DFT results

PBEsol predicts that S₂Se₄TeZn₇ (space group Cm) (+1.8% [001]/[010] shear strain) has a lowest q = 0 optical phonon frequency ν_opt (minus sign if imaginary) of 38.81 cm-1.
LDA gives the lithium silver telluride LiAgTe (space group P6̄m2) a lowest q = 0 optical phonon frequency ν_opt (minus sign if imaginary) of -39.41 cm-1.
r²SCAN gives the magnesium vanadium oxide Mg₃V₂O₈ (space group Cmce) a lowest q = 0 optical phonon frequency ν_opt (minus sign if imaginary) of 144.1 cm-1, an orientationally averaged electronic relative permittivity ε_r,∞ of 3.559 and a direction-averaged n(0) of 1.887.
LDA gives Cd3SnTe4 (space group I-42m) a lowest q = 0 optical phonon frequency ν_opt (minus sign if imaginary) of 22.49 cm-1.
r²SCAN gives chalcopyrite Sb₂SiZn (+1% (100) biaxial strain, out-of-plane dimension fixed) a lowest q = 0 optical phonon frequency ν_opt (minus sign if imaginary) of 61.67 cm-1.
HSE06 gives the indium tin antimonide InSnSb (space group P3m1) (+0.75% [0001] uniaxial strain) a lowest q = 0 optical phonon frequency ν_opt (minus sign if imaginary) of 71.41 cm-1.
LDA predicts that the titanium gallium chloride TiGaCl₆ (space group R3̄) has a lowest q = 0 optical phonon frequency ν_opt (minus sign if imaginary) of 94.47 cm-1.
r²SCAN predicts that Ag₂CaGeS₄ (space group I222) (+1.5% [100] uniaxial strain) has a lowest q = 0 optical phonon frequency ν_opt (minus sign if imaginary) of 51.37 cm-1.
r²SCAN+D3(BJ) gives the magnesium lanthanum tin oxide MgLa₂SnO₆ (space group R3̄) a lowest q = 0 optical phonon frequency ν_opt (minus sign if imaginary) of -29.20 cm-1, an orientationally averaged electronic relative permittivity ε_r,∞ of 4.284, a direction-averaged n(0) of 2.070 and a n_e − n_o of -0.075.
PET-OMat-S (machine-learned potential) predicts that ZrRuCoGa intermetallic (space group F4̄3m) has a lowest q = 0 optical phonon frequency ν_opt (minus sign if imaginary) of 181.2 cm-1.
HSE06 predicts that α′-Ag₃In (-0.5% [111] uniaxial strain) (remark: doubtful: the k-mesh, or the interpolation on it, may be too coarse) has a lowest q = 0 optical phonon frequency ν_opt (minus sign if imaginary) of 91.55 cm-1.
MACE-MPA-0 (machine-learned potential) predicts that AsGaO2S (space group P4mm) has a lowest q = 0 optical phonon frequency ν_opt (minus sign if imaginary) of -194.2 cm-1.
LDA gives ZrGeO4 (space group I41/a) a lowest q = 0 optical phonon frequency ν_opt (minus sign if imaginary) of 170.1 cm-1.
r²SCAN gives PtCo₄Pd intermetallic (space group P2/m) (cell parameters taken from MnCo₄Pd) a lowest q = 0 optical phonon frequency ν_opt (minus sign if imaginary) of 75.63 cm-1.
MACE-MPA-0 (machine-learned potential) gives GeSi₄Sn₃ (space group Amm2) a lowest q = 0 optical phonon frequency ν_opt (minus sign if imaginary) of 57.40 cm-1.
PBEsol gives the lutetium vanadium oxide LuVO₄ (space group Cmcm) a lowest q = 0 optical phonon frequency ν_opt (minus sign if imaginary) of 67.13 cm-1, an orientationally averaged electronic relative permittivity ε_r,∞ of 4.070 and a direction-averaged n(0) of 2.018.
PBEsol gives Mg₃Se₂Te₂Zn (space group R3m) a lowest q = 0 optical phonon frequency ν_opt (minus sign if imaginary) of 35.49 cm-1.
PBEsol gives Al₃Bi₂GaSb₂ (space group Fmm2) (-1% [010] uniaxial strain) a lowest q = 0 optical phonon frequency ν_opt (minus sign if imaginary) of 44.95 cm-1.
PBEsol predicts that SScSe (space group P1̄) has a lowest q = 0 optical phonon frequency ν_opt (minus sign if imaginary) of 91.62 cm-1.
PET-OMat-S (machine-learned potential) gives the molybdenum cobalt gallium carbide MoCoGaC (space group P6̄m2) a lowest q = 0 optical phonon frequency ν_opt (minus sign if imaginary) of 77.60 cm-1.
PET-OMat-S+D3(BJ) (machine-learned potential) gives LaO₄Sb (space group C2/c) (remark: doubtful) a lowest q = 0 optical phonon frequency ν_opt (minus sign if imaginary) of 79.39 cm-1.
rev-vdW-DF2 predicts that CaHfPt₂Sn intermetallic (space group I4̄m2) has a lowest q = 0 optical phonon frequency ν_opt (minus sign if imaginary) of 74.21 cm-1.
PBEsol predicts that zincblende InP (+2.4% [110] uniaxial strain) has a lowest q = 0 optical phonon frequency ν_opt (minus sign if imaginary) of 289.9 cm-1, a Tr(κ_L)/3 at 300 K of 62.09 W/m·K and an average κ_L at 300 K (isotopically pure) of 62.66 W/m·K. Experimentally, unstrained InP (F-43m) has a thermal conductivity of 68 W/(m K) (300 K, handbook value).
r²SCAN gives L12 HfPt₃ (space group Pm3̄m) a lowest q = 0 optical phonon frequency ν_opt (minus sign if imaginary) of 113.0 cm-1.
r²SCAN predicts that the indium aluminum phosphide InAl₂P₃ (space group I4̄m2) has a lowest q = 0 optical phonon frequency ν_opt (minus sign if imaginary) of 90.96 cm-1.
PET-OMat-S (machine-learned potential) predicts that CdN₂Si (space group R3̄m) (cell parameters taken from CdCN₂) has a lowest q = 0 optical phonon frequency ν_opt (minus sign if imaginary) of 50.56 cm-1.
PBEsol predicts that CdSeTe₂Zn₂ (space group Imm2) has a lowest q = 0 optical phonon frequency ν_opt (minus sign if imaginary) of 46.33 cm-1, a Tr(κ_L)/3 at 300 K of 7.136 W/m·K and an average κ_L at 300 K (isotopically pure) of 7.308 W/m·K.
HSE06 predicts that the hafnium tantalum niobium carbide Hf₄TaNbC₆ (space group C2/m) has a lowest q = 0 optical phonon frequency ν_opt (minus sign if imaginary) of 108.1 cm-1.
SevenNet-l3i5 (machine-learned potential) predicts that C₄NbSi₃ (space group R3m) has a lowest q = 0 optical phonon frequency ν_opt (minus sign if imaginary) of 93.19 cm-1.
r²SCAN predicts that the lithium lutetium bismuth telluride Li₂LuBiTe₄ (space group P2/m) has a lowest q = 0 optical phonon frequency ν_opt (minus sign if imaginary) of 34.03 cm-1, an orientationally averaged electronic relative permittivity ε_r,∞ of 10.08 and a direction-averaged n(0) of 3.175.
r²SCAN gives the yttrium scandium oxide YScO₃ (space group R3c) a lowest q = 0 optical phonon frequency ν_opt (minus sign if imaginary) of 168.5 cm-1, a Tr(κ_L)/3 at 300 K of 10.67 W/m·K, a phonon thermal conductivity perpendicular to the c-axis at 300 K of 10.76 W/m·K, a κ_ph ∥ c at 300 K of 10.48 W/m·K and an average κ_L at 300 K (isotopically pure) of 10.67 W/m·K. Experiment gives YScO3 (cubic sesquioxide, Ia-3) a thermal conductivity of 4.1 W/(m K) (single crystal, undoped).
PET-OMAD-S (machine-learned potential) gives HfZn₇ intermetallic (space group Fm3̄m) a lowest q = 0 optical phonon frequency ν_opt (minus sign if imaginary) of 29.07 cm-1.